Simulation summary

Crystal	Space group	Case	Method	Remark	Result	experimental value
C15 CaNi2	Fd-3m	-	PBEsol with the coupling to phonons	-	γ 9.35 mJ/(mol K²)	Sommerfeld coefficient 18 mJ/(mol K²) (by relaxation calorimetry, on a single crystal)
Lu2Ni3B6	Cmmm	-	PET-MAD, quasi-harmonic to first order, at constant pressure, on a structure that the potential relaxed and DFT didn't	-	molar heat capacity C_p at 300 K using a machine-learning force field 214 J/(mol K)	-
rock-salt NaH	-	-	DFT-PBE	doubtful	directionally averaged linear coefficient of thermal expansion (CTE) at 300 K 37.32 ppm/K; heat-capacity-weighted average of the mode Grüneisen parameters at 300 K 1.285; heat capacity at constant pressure (300 K) 36.12 J/(mol K); entropy at 298.15 K 39.00 J/(mol K)	linear thermal expansion coefficient 64 10⁻⁶/K (300 to 673 K), heat capacity 36.39 J/(mol K) (298 K), standard entropy 40 J/(mol K) (cubic, 298 K)
spinel LiV2O4	-	double counting: following, kelvin: 600	PBEsol+DMFT at 600 K	-	magnetic-ion PDOS normalized to the total DOS at the poorer DMFT gap edge (0 when the gap is absent or determined by a wide band) 0.0 %; electronic heat capacity coefficient by DMFT 186.9 mJ/(mol K²)	LiV2O4 (Fd-3m): Sommerfeld coefficient 427 mJ/(mol K²) (extrapolated to 0 K, by heat-pulse calorimetry, on a polycrystal)
YbPtGe	Pnma	-	r2SCAN, harmonic	-	harmonic vibrational entropy at 298 K from r2SCAN 126.9 J/(mol K); lowest cell-doubling phonon frequency (r2SCAN, negative if imaginary) 39 cm^-1; highest optical phonon frequency at the Gamma point calculated with r2SCAN without LO/TO splitting 214 cm^-1; average phonon frequency ⟨ω⟩ calculated with r2SCAN 115 cm^-1; zero-point energy (r2SCAN) 21.5 meV atom⁻¹; max. imag. phonon freq. (r2SCAN, listed as negative, 0 if none) 0 cm^-1	-
fcc Tc	-	-	PET-OMAD-S (machine-learned potential)	-	directionally averaged linear coefficient of thermal expansion (CTE) at 300 K 6.702 ppm/K; heat-capacity-weighted average of the mode Grüneisen parameters at 300 K 1.898; heat capacity at constant pressure (300 K) 24.20 J/(mol K); entropy at 298.15 K 35.80 J/(mol K)	Tc (hcp, P63/mmc): linear thermal expansion coefficient 8.2 10⁻⁶/K (298 K), heat capacity 24.5 J/(mol K) (298 K)
LiPt2Be	Fm-3m	-	r2SCAN, harmonic	-	ratio of the frequencies just above and just below the lowest phonon gap in r2SCAN (1 for a gapless spectrum) 2.21; zero-point energy (r2SCAN) 52.1 meV atom⁻¹; harmonic vibrational entropy at 298 K from r2SCAN 102.8 J/(mol K)	-
wolframite-type NiMoO4	-	-	PBEsol, harmonic, at constant volume	-	harmonic C_v(298 K) from PBEsol 111.6 J/(mol K)	-
HfFeSi	Pnma	-	PET-OMAD-S (machine-learned potential)	-	lowest zone-centre optic mode frequency (negative when imaginary) 101.9 cm^-1; directionally averaged linear coefficient of thermal expansion (CTE) at 300 K 7.664 ppm/K; heat-capacity-weighted average of the mode Grüneisen parameters at 300 K 1.578; heat capacity at constant pressure (300 K) 67.20 J/(mol K); entropy at 298.15 K 81.72 J/(mol K)	-
Nb3Ir	Pm-3n	-	DFT-PBEsol	-	lowest zone-centre optic mode frequency (negative when imaginary) 108.5 cm^-1; directionally averaged linear coefficient of thermal expansion (CTE) at 300 K 5.412 ppm/K; heat-capacity-weighted average of the mode Grüneisen parameters at 300 K 1.633; heat capacity at constant pressure (300 K) 97.00 J/(mol K); entropy at 298.15 K 132.52 J/(mol K)	-
fluorite-type SrCl2	-	-	DFT-PBEsol	-	directionally averaged linear coefficient of thermal expansion (CTE) at 300 K 22.65 ppm/K; heat-capacity-weighted average of the mode Grüneisen parameters at 300 K 1.798; heat capacity at constant pressure (300 K) 74.64 J/(mol K); entropy at 298.15 K 113.70 J/(mol K)	linear thermal expansion coefficient 20.8 10⁻⁶/K (273 K, constant term of fitted polynomial, slightly extrapolated to 0 °C, X-ray diffraction), heat capacity 75.6 J/(mol K) (298.15 K, evaluated compilation), standard entropy 117 J/(mol K) (298 K)
ThRuPN	P4/nmm	-	PET-MAD, quasi-harmonic to first order, at constant pressure (on a structure that the potential relaxed and DFT didn't)	-	molar heat capacity C_p at 300 K using a machine-learning force field 86.0 J/(mol K)	-
ordered Hf0.75Zr0.25C	Pm-3m	-	PET-OMAD-S (machine-learned potential)	-	directionally averaged linear coefficient of thermal expansion (CTE) at 300 K 6.201 ppm/K; heat-capacity-weighted average of the mode Grüneisen parameters at 300 K 1.615; heat capacity at constant pressure (300 K) 38.62 J/(mol K); entropy at 298.15 K 39.84 J/(mol K)	-
SrCaTl6	P4/mmm	-	PBEsol, quasi-harmonic to first order, at constant pressure, with the electrons' part, if any	-	molar heat capacity C_p at 300 K using the PBEsol functional 213.6 J/(mol K)	-
InBP2	P-4m2	-	PET-OMAD-S (machine-learned potential)	-	lowest zone-centre optic mode frequency (negative when imaginary) 124.3 cm^-1; directionally averaged linear coefficient of thermal expansion (CTE) at 300 K 4.878 ppm/K; heat-capacity-weighted average of the mode Grüneisen parameters at 300 K 0.771; heat capacity at constant pressure (300 K) 80.52 J/(mol K); entropy at 298.15 K 88.88 J/(mol K)	-
Ra2AcSbO6	R-3	-	PBEsol, harmonic, at constant volume	-	harmonic C_v(298 K) from PBEsol 212 J/(mol K)	-